AFQMC gives davemaoite (monocalcium silicate) (Pm-3m) a V/N of 9.1 Å³ per atom. Measurements on CaSiO3 (P-1) find a volume of 13.26 Å³/atom (diffraction).